DFT results

## Y2CN2O2 [P-3m1], +6.75% shear strain between [11-20] and [1-100]
HSE06+BSE results
E_b^exc of the direct-exciton ground state: 0.667 eV
real part of the complex refractive index at 589 nm with excitonic effects: 2.046

## SrSbAsO6 [P-31m]
HSE06+BSE results
E_b^exc of the direct-exciton ground state: 0.798 eV
reflectance (589 nm): 10.30 %
n(589 nm): 1.946

## C5N4 [R3c]
HSE06+BSE results
E_b^exc of the direct-exciton ground state: 3.291 eV
onset of the high-absorption region (α ≥ 10/μm): 5.339 eV
reflectance (589 nm): 6.237 %
n(589 nm): 1.666

## rock-salt SrSe [Fm-3m], biaxial ε_∥ = -2.4%, (001) plane
HSE06+BSE results
E_b^exc of the direct-exciton ground state: 0.280 eV
excitation energy of the lowest-lying bright excitonic state: 3.292 eV
real part of the complex refractive index at 589 nm with excitonic effects: 2.514
experimental value: unstrained SrSe (Fm-3m): refractive index = 2.22 (at 589 nm)

## Sc2Al3BN6 [R3], biaxial ε_∥ = +1%, (0001) plane
HSE06+BSE results
E_b^exc of the direct-exciton ground state: 0.583 eV
excitation energy of the lowest-lying bright excitonic state: 4.090 eV
real part of the complex refractive index at 589 nm with excitonic effects: 2.500

## Sc2PbTiO6 [R3], biaxial ε_∥ = +3.6%, (0001) plane
HSE06+BSE results
E_b^exc of the direct-exciton ground state: 0.590 eV
excitation energy of the lowest-lying bright excitonic state: 3.245 eV
real part of the complex refractive index at 589 nm with excitonic effects: 2.478

## C2H3N [P21/c], at a pressure of 1.5 GPa
HSE06+BSE results
E_b^exc of the direct-exciton ground state: 3.454 eV
excitation energy of the lowest-lying bright excitonic state: 6.165 eV
real part of the complex refractive index at 589 nm with excitonic effects: 1.688
experimental value: C2H3N (P21/c): refractive index = 1.459 (film, at 670 nm, 140 K, two-laser interferometry)

## Ca3HfZrO7 [I4mm]
G0W0+BSE results
E_b^exc of the direct-exciton ground state: 0.552 eV
real part of the complex refractive index at 589 nm with excitonic effects: 1.970

## HfTiO4 [I41/amd], in the HfSiO4 lattice
HSE06+BSE results
E_b^exc of the direct-exciton ground state: 0.545 eV
real part of the complex refractive index at 589 nm with excitonic effects: 2.164
experimental value: HfTiO4 (orthorhombic, Pbcn): refractive index = 2.2 (film, at 550 nm, annealed, XPS Hf:Ti 0.38:0.62)

## chlorothiazide form I (C7H6ClN3O4S2)
HSE06+BSE results
E_b^exc of the direct-exciton ground state: 1.488 eV
excitation energy of the lowest-lying bright excitonic state: 3.205 eV
real part of the complex refractive index at 589 nm with excitonic effects: 1.958

## Ga3VO7 [R3m]
G0W0+BSE results
E_b^exc of the direct-exciton ground state: 1.670 eV
excitation energy of the lowest-lying bright excitonic state: 4.392 eV
real part of the complex refractive index at 589 nm with excitonic effects: 2.001

## NO2 [P-1], at a pressure of 2 GPa
HSE06+BSE results
E_b^exc of the direct-exciton ground state: 3.469 eV